DFT results

1. CsNH2SO3 (Pnma, No. 62): r2SCAN (remark: has imaginary modes) static dielectric constant 6.2
2. TiNi2Pd3 (Cmmm): r2SCAN electrons per atom (filled shells, Ti 3d) 2.7, band centre from the Fermi level (filled shells, Ti 3d) -2.78 eV, electrons per atom (filled shells, Ni 3d) 8.8, band centre from the Fermi level (filled shells, Ni 3d) -1.62 eV, electrons per atom (filled shells, Pd 4d) 9.3, band centre from the Fermi level (filled shells, Pd 4d) -3.60 eV
3. Sr2IrTaO6 (C2/m, No. 12): r2SCAN electron mass (normal to the bc plane) 0.32 m_e, electron mass (along c) 0.82 m_e, electron mass (along b) 0.84 m_e
4. Al2NbVTe6 (P-1, No. 2): r2SCAN+rVV10 density 5.67 g/cm³, energy above competing phases 25 meV/atom, cohesive energy 3.96 eV/atom
5. half-Heusler HoPdSb: r2SCAN distance to the next valence band 0.00 eV
6. Ba2MnPtO6 (P-3m1, No. 164): r2SCAN+U elastic constant (C11) 150 GPa, elastic constant (C12) 55.2 GPa, elastic constant (C13) 33.5 GPa, elastic constant (C33) 233 GPa, elastic constant (C44) -7.8 GPa, elastic constant (C14) 0.2 GPa
7. Ba3MnRu2O9 (P-3m1, No. 164): r2SCAN+U bulk modulus 144 GPa
8. GaAmO3 (P6_3/mmc, No. 194): r2SCAN shifted to the HSE06 gap refractive index at long wavelengths 2.10, electronic permittivity 4.41, refractive index at 589 nm 2.27, birefringence at long wavelengths 0.114, birefringence at 589 nm 0.332, onset of direct absorption at 1 per μm 2.11 eV
9. ZnNiPtO4 (Imma, No. 74), for T = 600 K: r2SCAN+U lattice thermal conductivity 16 W/(m K), isotopically pure lattice thermal conductivity 16 W/(m K), lattice thermal conductivity in 100 nm grains 8.0 W/(m K), lattice thermal diffusivity 4.5 mm²/s, isochoric heat capacity 3.49 MJ/(m³ K), heat capacity weighted anharmonic linewidth percent of frequency 1.8
10. rhombohedral Ga2O3(01-12)/FeP2(010) heterojunction: r2SCAN+rVV10 with HSE06 band edges valence offset (film less substrate) -2.04 eV, conduction offset (film less substrate) 0.98 eV
11. TaVMn2 (P4/mmm, No. 123): r2SCAN permittivity at 633 nm (ε1) 8.0, permittivity at 633 nm (ε2) 42
12. In2AlN3 (Cmc2_1, No. 36), In vacancy: r2SCAN with HSE06 band edges (remark: further charges may be stable) transition level above valence band (+3/0) 0.89 eV, transition level below conduction band (+3/0) 1.17 eV, transition level above valence band (0/-1) 1.53 eV, transition level below conduction band (0/-1) 0.53 eV, transition level above valence band (-1/-2) 1.81 eV, transition level below conduction band (-1/-2) 0.25 eV
13. Sr13Mg2 (P-1): r2SCAN elastic constant (C24) 0.1 GPa, elastic constant (C25) 1.5 GPa, elastic constant (C26) -0.2 GPa, elastic constant (C34) 1.2 GPa, elastic constant (C35) -5.5 GPa, elastic constant (C36) 0.6 GPa
14. HfZrPtSe6 (P3m1, No. 156): r2SCAN+rVV10 (remark: doubtful: it includes the strain energy of another functional's geometry) formation energy -1.19 eV per atom
15. Li2GeO3 (Cmc2_1, No. 36): r2SCANh theoretical band gap 5.48 eV; vs expt.: optical gap 6.0 eV
16. Zr2NiGa8 (P4/mmm): r2SCAN (remark: metallic, and in good metals electrons carry most of the heat) bulk over shear modulus 2.49, longitudinal sound speed 4.76 km/s, transverse sound speed 2.44 km/s, mean sound speed 2.73 km/s, Debye temperature 320 K, minimum lattice thermal conductivity 0.83 W/(m K)